{"formula": "Be2V (P63/mmc, Z = 4)", "source": "experimental", "unit cell volume [Å³]": 120}
{"formula": "Ag3AsO4 (P-43n, 16 atoms per cell, diffraction)", "source": "experimental", "unit cell volume [Å³]": 229}